DFT results

## triclinic Na3ZnMnO5 (space group P1, triclinic), double counting: following, kelvin: 600
PBEsol+DMFT at 600 K, paramagnetic results
gap in the paramagnetic DMFT spectral function: 1.3 eV
maximum persistent local moment μ_loc (one Cartesian component, paramagnetic DMFT): 1.9 μB
max. local √⟨m_z²⟩ (DMFT): 2.34 μB

## α-PbO
r2SCAN results
ε_∞ (r2SCAN): 6.19

## orthorhombic W2IrCu (space group Pmm2, orthorhombic)
RPBE results
mean density of states in a window of roughly ±0.2 eV centred on E_F: 0.639 states/eV per atom
mean Fermi speed: 4.043 10⁵ m/s

## trigonal TiMnAs2 (space group P-3m1, trigonal)
r2SCAN results
crystallographic density D_x: 6.02 g cm⁻³
E_compound − E_competing phases: -25 meV atom⁻¹
crystal binding energy relative to isolated atoms: 4.19 eV per atom
total density of states (TDOS) at E_F: 0.43 per eV per atom

## tetragonal TiMnRu4Sb2 (space group P4/mmm, tetragonal)
r2SCAN+rVV10 results
volume: 15 Å^3/atom

## PbSnS2 (space group P21/c)
SevenNet-0 (machine-learned potential) results
volume: 27 Å^3/atom

## triclinic Ag2AlSiO4 (space group P1, triclinic)
r2SCAN results
formation energy from the elements: -2.1 eV per atom

## rock salt LaTe (space group Fm-3m, cubic)
r2SCAN results
volume: 34 Å^3/atom
lab value: volume 33.32 Å³/atom (diffraction)

## cubic In4P3Bi (space group P-43m, cubic)
PBEsol results
volume: 28 Å^3/atom

## monoclinic Rb2HfS3 (space group C2/m, monoclinic)
r2SCAN+rVV10 results
calculated band gap E_g: 2.4 eV

## rhombohedral Ge2Sb2Te5 (space group R-3m, rhombohedral)
r2SCAN+D4 results
calculated Kane parameter E_p for the transition across the lowest direct bandgap: 5.88 eV
calculated energy of the absorption threshold above the fundamental gap: 0.12 eV

## TaMoN2 (space group P63/mmc)
r2SCAN results
mean density of states in a window of roughly ±0.2 eV centred on E_F: 0.249 states/eV per atom